Simulation summary

At the DFT (PBEsol) level, La<sub>2</sub>InN (Cmcm) shows a bulk modulus of 72 GPa. At the r2SCAN meta-GGA level, V<sub>2</sub>Pd<sub>9</sub>Pt (P4/mmm) shows a bulk modulus of 191 GPa. At the r2SCAN meta-GGA level, YHfPd2 (P4/mmm) shows a bulk modulus of 118 GPa. According to PET-OMat-S (machine-learned potential), ZrTiN (C2/m) has a bulk modulus of 147 GPa. At the DFT (PBEsol) level, GaPTe<sub>2</sub>Se<sub>2</sub> (P1) shows a bulk modulus of 21 GPa. At the r2SCAN+U level, TiGe<sub>2</sub>O<sub>6</sub> (P4<sub>2</sub>/mnm) shows a bulk modulus of 245 GPa. According to r2SCAN meta-GGA, ZnInAlS<sub>4</sub> (I-4) has a bulk modulus of 46 GPa. According to r2SCAN meta-GGA, Nb2Co2Pt (P4/mbm) has a bulk modulus of 224 GPa. At the LAK level, hübnerite (WMnO4) shows a bulk modulus of 137 GPa. Measurements on WMnO4 (P2/c) find a bulk modulus of 131 GPa (single crystal, high-pressure single-crystal diffraction of Macavei and Schulz). According to r2SCAN+rVV10, zinc-blende CaTe has a bulk modulus of 28 GPa. Experiment gives CaTe (rocksalt, Fm-3m) a bulk modulus of 41.8 GPa. According to r2SCAN meta-GGA, TmPd2Si (Pnma) has a bulk modulus of 143 GPa. At the DFT (PBEsol) level, CrMo<sub>2</sub>C<sub>2</sub> (R-3m) shows a bulk modulus of 285 GPa. At the r2SCAN meta-GGA level, SrYMnS<sub>4</sub> (P-1) shows a bulk modulus of 43 GPa. At the DFT (PBEsol) level, WC-type ZrSe (P-6m2) shows a bulk modulus of 131 GPa. According to r2SCAN meta-GGA, ScNi<sub>9</sub>Al<sub>2</sub> (P4/mmm) has a bulk modulus of 187 GPa. At the r2SCAN+U+rVV10 level, Fe<sub>9</sub>(OH)<sub>27</sub>·5H<sub>2</sub>O (P1) shows a bulk modulus of 76 GPa. According to DFT (PBEsol), cubic Laves phase HfNi<sub>2</sub> has a bulk modulus of 197 GPa. At the r2SCAN meta-GGA level, PrPdGa (Pnma) shows a bulk modulus of 90 GPa. At the r2SCAN meta-GGA level, V<sub>3</sub>PtC<sub>2</sub> (P6<sub>3</sub>/mmc) shows a bulk modulus of 266 GPa. According to r2SCAN meta-GGA, CeRuSn (C2/m) has a bulk modulus of 87 GPa. At the r2SCAN meta-GGA level, LaP<sub>2</sub> (Cc) shows a bulk modulus of 71 GPa. According to r2SCAN+U, Ag<sub>2</sub>NiAlF<sub>7</sub> (Imma) has a bulk modulus of 88 GPa. According to r2SCAN+U, PbNiO(BO<sub>3</sub>) (Pnma) has a bulk modulus of 74 GPa. According to r2SCAN meta-GGA, Mo<sub>2</sub>C (P-3m1) has a bulk modulus of 284 GPa. In the lab, Mo2C (Pbcn) shows a bulk modulus of 307 GPa (by high-pressure x-ray diffraction). At the r2SCAN+rVV10 level, AsOF (P2<sub>1</sub>) shows a bulk modulus of 13 GPa. According to r2SCAN meta-GGA, YZr<sub>2</sub>Ag (P4mm) has a bulk modulus of 80 GPa. At the r2SCAN+U level, Ca2MnO3(PO4) (Cm) shows a bulk modulus of 74 GPa. According to rVV10, Ag<sub>2</sub>TcBr<sub>6</sub> (R-3) has a bulk modulus of 27 GPa. At the r2SCAN meta-GGA level, SrIn (I4/mmm) shows a bulk modulus of 31 GPa. At the r2SCAN+rVV10 level, C<sub>8</sub>H<sub>6</sub>Cl<sub>3</sub>NO (Pc) shows a bulk modulus of 14 GPa. At the r2SCAN meta-GGA level, LaNi<sub>5</sub>Zn<sub>7</sub> (Imm2) shows a bulk modulus of 124 GPa. According to DFT (PBEsol), AlB2-type CrB2 (P6/mmm) has a bulk modulus of 256 GPa. In the lab, it shows a bulk modulus of 228 GPa.